Calculated properties

## trigonal Y2Pt3PdAl2 [P3m1]
r2SCAN results
calculated band gap: 0.0 eV

## orthorhombic RuZnP [Pnma]
r2SCAN results
calculated band gap: 0.0 eV

## rhombohedral CrBO3 [R-3c]
GW (G0W0 from r²SCAN) results
calculated band gap: 3.9 eV

## delafossite CuInO2 [R-3m], -1.5% strain applied along the [11-20] axis
HSE06 results
calculated band gap: 1.7 eV

## monoclinic Sc4Se3STe2 [C2], (010)-plane biaxial strain: +2%
EV93 results
calculated band gap: 1.1 eV

## C32H16F12N6O4S8Zn [P-1]
r²SCAN+rVV10 results
calculated band gap: 1.0 eV

## tetragonal MgSnN2 [I4_1/amd]
DD-r²SCANH results
calculated band gap: 3.2 eV
expt.: MgSnN2 (alloy, Fm-3m): band gap = 2.3 eV

## B4P3N [Imm2], +3% biaxial strain in the (010) plane
DD-RSH-CAM results
calculated band gap: 0.9 eV

## rhombohedral CsO3I [R3m]
LDA results
calculated band gap: 1.5 eV
expt.: band gap = 4.2 eV (powder)

## rhombohedral NaLaTi2O6 [R32]
DD-RSH-CAM with spin-orbit coupling results
calculated band gap: 4.5 eV

## cubic CrAg3S4 [P-43m], using the CrAg3Se4 cell parameters
PBEsol+DMFT results
calculated band gap: 0.0 eV

## Rb2C2 [Pnma]
HSE06 results
calculated band gap: 4.9 eV

## Bi2CoFeO6 [Cm]
HSE06 results
calculated band gap: 2.8 eV

## KCdVCl6 [Cc]
HSE06 results
calculated band gap: 3.0 eV

## trigonal In6TeSe2S3 [P3m1]
r2SCAN results
calculated band gap: 0.4 eV

## rhombohedral FrAmF6 [R-3]
HSE06 results
calculated band gap: 3.8 eV